DFT results

| compound | symmetry | system | measured | functional | mean atomic volume [Å³/atom] |
|---|---|---|---|---|---|
| Mo1 Nb2 S5 Se1 | No. 8 | - | - | r2SCAN+D3(BJ) | 19.3 |
| SrCoZn3 | Pm-3m | at 15 GPa | - | mBEEF | 17.0 |
| rutile CrO2 | - | - | volume = 9.50 Å³/atom (diffraction) | r2SCAN meta-GGA | 9.4 |
| Pd1 Sb1 Ta6 | No. 200 | - | - | r2SCAN meta-GGA | 17.8 |
| At1 K1 O6 Sr2 | No. 148 | - | - | r2SCAN meta-GGA | 16.6 |
| Al1 As2 Cs1 S4 Se1 | No. 1 | - | - | r2SCAN meta-GGA | 29.0 |
| Ag8 Cu8 Ge8 Hg7 Mn1 S32 | No. 82 | - | - | r2SCANh | 21.3 |
| As3 La3 P2 Sb1 Sc3 | No. 8 | - | - | HSE12s | 25.5 |